RuAsP [P2/m, No. 10]; r2SCAN; mean onsite force constant of the ruthenium atoms 305 N/m; mean onsite force constant of the arsenic atoms 249 N/m; mean onsite force constant of the phosphorus atoms 195 N/m
HfB12(110) [Fm-3m]/Y2O3(110) [Ia-3] interface; r2SCAN+rVV10 with HSE06 band edges (remark: this method failed a lab check: a barrier's change between two metals on one substrate); Schottky barrier to the conduction band 1.78 eV; Schottky barrier to the valence band 3.90 eV
In3SbTe6 [P21/m]; r2SCAN+rVV10; Te 5s orbital occupancy per atom 1.8; DOS-weighted average of E − E_VBM over occupied Te 5s states -11.12 eV; Te 5p orbital occupancy per atom 4.3; DOS-weighted average of E − E_VBM over occupied Te 5p states -2.68 eV
α-tin(II) sulfide; r2SCAN; G_H 17.63 GPa; modulus of elasticity (Hill average) 42.74 GPa; Poisson's ratio from the Hill-averaged bulk and shear moduli 0.212; polycrystalline longitudinal sound velocity 3.140 km/s; speed of sound (shear waves, polycrystal) 1.898 km/s; vs measured: shear modulus = 23.1 GPa (at room temperature, from the speeds of sound, on a sintered polycrystal), Young's modulus = 39.6 GPa (ultrasonic pulse echo), Poisson's ratio = 0.37 (ultrasonic pulse echo), longitudinal speed of sound = 3715 m/s (ultrasonic pulse echo), transverse speed of sound = 1701 m/s (ultrasonic pulse echo)
K3Na(SeO3)2 [P-3m1, No. 164]; r2SCAN; bulk modulus B_0 33 GPa
PdSi(101) [Pnma]/Lu2SiO5(20-1) [C2/c] interface; r2SCAN+rVV10 with HSE06 band edges (remark: this method failed a lab check: a barrier's change between two metals on one substrate); Schottky barrier to the conduction band 2.54 eV; Schottky barrier to the valence band 3.98 eV
BaLaGaO4 [P212121, No. 19], holes; r2SCAN + spin-orbit coupling; thermopower at 300 K for a doping level of 1e+18 cm⁻³ 670 μV K⁻¹; thermopower at 300 K for a doping level of 1e+19 cm⁻³ 472 μV K⁻¹; thermopower at 300 K for a doping level of 1e+20 cm⁻³ 284 μV K⁻¹; thermopower at 300 K for a doping level of 1e+21 cm⁻³ 130 μV K⁻¹
Ba3Rh4Ge16 [I4/mmm, No. 139]; r2SCAN; ΔE_f -0.4 eV/atom